At the r2SCAN level, tetragonal EuRb₂F₄ in I4/mmm shows an energy above hull (E_hull) of 70 meV/atom, an atomisation energy per atom of 4.35 eV/atom, a density of states at the Fermi energy of 0.42 per eV per atom, a band value of the electronic specific heat coefficient of 6.93 mJ/(mol K²) and a density ρ of 4.19 g/cm3.

At the PBEsol+DMFT level, hexagonal VZrHfN₃ in P6₃mc shows an electronic specific heat coefficient of 3.924 mJ/(mol K²).

At the r2SCAN level, monoclinic Ni₂Fe in C2/m shows an energy above hull (E_hull) of 23 meV/atom, an atomisation energy per atom of 4.76 eV/atom, a density of states at the Fermi energy of 0.63 per eV per atom, a band value of the electronic specific heat coefficient of 4.44 mJ/(mol K²) and a density ρ of 8.71 g/cm3. As measured, Ni2Fe (awaruite, Pm-3m) has a density of 8.1 g/cm³ (natural mineral, specific gravity, minor Co, S and SiO2).

At the r2SCAN, harmonic, at constant volume level, trigonal Sc₃Sb₂S in P-3m1 shows a r²SCAN-calculated harmonic lattice heat capacity Cv at 298 K of 140.4 J/(mol K).

At the PBEsol+DMFT level, hexagonal MoSc₆As₂ in P-62m shows an electronic specific heat coefficient of 11.907 mJ/(mol K²).

According to r2SCAN, monoclinic Sc₆SbP₃S₂ in C2/m has an energy above hull (E_hull) of 46 meV/atom, an atomisation energy per atom of 5.31 eV/atom, a density of states at the Fermi energy of 0.32 per eV per atom, a band value of the electronic specific heat coefficient of 9.0 mJ/(mol K²), a density ρ of 3.88 g/cm3 and an E_form (SOC) of -1.746 eV/atom.

According to r2SCAN, YSeF in P21/m has a vib. entropy (50 K) of 9.9 J/(mol K), a vib. entropy (100 K) of 32.4 J/(mol K), a vib. entropy (200 K) of 69.9 J/(mol K), a vib. entropy (298 K) of 96.3 J/(mol K), a vib. entropy (600 K) of 146.1 J/(mol K) and a vib. entropy (1000 K) of 183.9 J/(mol K).

At the r2SCAN level, MgPdAl in Pnma shows an energy above hull (E_hull) of 24 meV/atom, an atomisation energy per atom of 3.78 eV/atom, a density of states at the Fermi energy of 0.32 per eV per atom, a band value of the electronic specific heat coefficient of 2.25 mJ/(mol K²) and a density ρ of 5.25 g/cm3.

According to PBEsol+DMFT, the (111) surface of Pd2P in Fm-3m (9.8 Å film) has an electronic specific heat coefficient of 2.829 mJ/(mol K²).

According to r2SCAN, orthorhombic InPd₃Ba in Imma has an energy above hull (E_hull) of 63 meV/atom, an atomisation energy per atom of 3.94 eV/atom, a density of states at the Fermi energy of 0.28 per eV per atom, a band value of the electronic specific heat coefficient of 3.35 mJ/(mol K²) and a density ρ of 7.98 g/cm3.

At the PBEsol+DMFT level, T′-phase lanthanum cuprate (La2CuO4) (ε_biax = +0.8% in the (100) plane) shows an electronic specific heat coefficient of 2.590 mJ/(mol K²).

According to r2SCAN, Au₄Al with 2/16 substitution of Au atoms by Pt has a volume change vs. the unreacted elements of -1.56 %, a heat of formation (ΔH_form) of -0.286 eV/atom and a ΔE vs. competing phases of 0.042 eV/atom.

According to PBEsol+DMFT, tetragonal PtCo₄V₂GeSi₄ in I4mm (under 2.5 GPa pressure) has an electronic specific heat coefficient of 49.81 mJ/(mol K²).

At the r2SCAN level, tetragonal Pd₁₂NbTi₃ in P4/mmm shows an energy above hull (E_hull) of 42 meV/atom, an atomisation energy per atom of 4.92 eV/atom, a density of states at the Fermi energy of 0.59 per eV per atom, a band value of the electronic specific heat coefficient of 22.2 mJ/(mol K²) and a density ρ of 10.53 g/cm3.

At the r2SCAN+rVV10 level, monoclinic Ba₆N₃Se in P2₁/m shows an energy above hull (E_hull) of 32 meV/atom, an atomisation energy per atom of 4.03 eV/atom, a density of states at the Fermi energy of 0.10 per eV per atom, a band value of the electronic specific heat coefficient of 2.4 mJ/(mol K²) and a density ρ of 4.93 g/cm3.

At the r2SCAN level, monoclinic Hf₄S in P2/c shows an energy above hull (E_hull) of 77 meV/atom, an atomisation energy per atom of 6.31 eV/atom, a density of states at the Fermi energy of 0.52 per eV per atom, a band value of the electronic specific heat coefficient of 6.10 mJ/(mol K²), a density ρ of 11.72 g/cm3 and an E_form (SOC) of -0.625 eV/atom.

At the PBEsol+DMFT level, hexagonal Al₂PtTi₆ in P-62m shows an electronic specific heat coefficient of 26.046 mJ/(mol K²).

At the r2SCAN level, rhombohedral ScMg₃Cs₂F₁₂ in R-3m shows an energy above hull (E_hull) of 30 meV/atom, an atomisation energy per atom of 4.71 eV/atom, a density of states at the Fermi energy of 0.47 per eV per atom, a band value of the electronic specific heat coefficient of 19.8 mJ/(mol K²) and a density ρ of 3.56 g/cm3.

At the r2SCAN level, monoclinic NiFe₆Ge in C2/m shows an energy above hull (E_hull) of 68 meV/atom, an atomisation energy per atom of 4.58 eV/atom, a density of states at the Fermi energy of 0.74 per eV per atom, a band value of the electronic specific heat coefficient of 13.84 mJ/(mol K²) and a density ρ of 8.14 g/cm3.

According to r2SCAN, orthorhombic CrZrSi in Pnma has an isochoric molar heat capacity at 50 K of 10.8 J/(mol K), an isochoric molar heat capacity at 100 K of 34.8 J/(mol K), an isochoric molar heat capacity at 200 K of 58.8 J/(mol K), an isochoric molar heat capacity at 298 K of 66.9 J/(mol K), an isochoric molar heat capacity at 600 K of 72.6 J/(mol K) and an isochoric molar heat capacity at 1000 K of 74.1 J/(mol K).

According to r2SCAN, cubic Ga₃Ni₂₀B₆ in Fm-3m has an energy above hull (E_hull) of 0.0 meV/atom, an atomisation energy per atom of 5.10 eV/atom, a density of states at the Fermi energy of 0.44 per eV per atom, a band value of the electronic specific heat coefficient of 29.9 mJ/(mol K²) and a density ρ of 8.55 g/cm3.

At the r2SCAN level, hexagonal AlTi₂B₆ in P6/mmm shows an energy above hull (E_hull) of 36 meV/atom, an atomisation energy per atom of 6.30 eV/atom, a density of states at the Fermi energy of 0.19 per eV per atom, a band value of the electronic specific heat coefficient of 4.05 mJ/(mol K²) and a density ρ of 4.10 g/cm3.

At the Eliashberg theory (on r2SCAN's linear response, with PBEsol's spin-orbit correction) level, rhombohedral Sn₄As₃ in R-3m shows a linear specific heat coefficient γel (r2SCAN, incl. any SOC correction) of 7.45 mJ/(mol K²), an anisotropic Eliashberg Tc (r2SCAN, with any spin-orbit correction) of 1.0 K, an electron-phonon coupling parameter λel-ph of 0.51, a superconducting critical temperature Tc from the isotropic Eliashberg equations of 0.9 K, a clean-limit London penetration depth (r2SCAN, with any spin-orbit correction) of 49 nm and a ξ_clean (r²SCAN, incl. spin-orbit coupling correction, if any) of 885 nm. As measured, it has a Sommerfeld coefficient of 6.657 mJ/(mol K²) (in a structure assigned to a non-centrosymmetric group, from 0.37 to 2 K, by heat capacity, on a single crystal) and a superconducting temperature of 1.2 K (laitakarite type).

According to r2SCAN, orthorhombic Pd₃Sc₂ in Cmcm has an energy above hull (E_hull) of 32 meV/atom, an atomisation energy per atom of 4.96 eV/atom, a density of states at the Fermi energy of 0.52 per eV per atom, a band value of the electronic specific heat coefficient of 6.10 mJ/(mol K²) and a density ρ of 7.94 g/cm3.